Reported measurements

## Be (cubic, Im-3m, 2 atoms per cell, high-temperature phase, above 1250 C)
Measured results
unit-cell volume: 16.58 Å³, or 8.29 Å³ per atom

## TiGa3 (I4/mmm, Z = 2, diffraction)
Measured results
unit-cell volume: 126 Å³, or 15.75 Å³ per atom

## LaBr3 (Y(OH)3 type, P63/m, 8 atoms per cell)
Measured results
unit-cell volume: 248.1 Å³, or 31.01 Å³ per atom

## Ba3NaRuO6 (R-3c, hexagonal axes, 66 atoms per cell, diffraction)
Measured results
unit-cell volume: 1050 Å³, or 15.91 Å³ per atom

## ZnFe2O4 (spinel, Fd-3m, 56 atoms per cell)
Measured results
unit-cell volume: 600.6 Å³, or 10.72 Å³ per atom

## NbAlNi2 (Fm-3m, Z = 4)
Measured results
unit-cell volume: 212.8 Å³, or 13.30 Å³ per atom

## Bi6Br7 (Pnnm, Z = 8, diffraction)
Measured results
unit-cell volume: 3405 Å³, or 32.74 Å³ per atom

## BaLu2S4 (Pnma, Z = 4, 293 K, diffraction)
Measured results
unit-cell volume: 684.2 Å³, or 24.44 Å³ per atom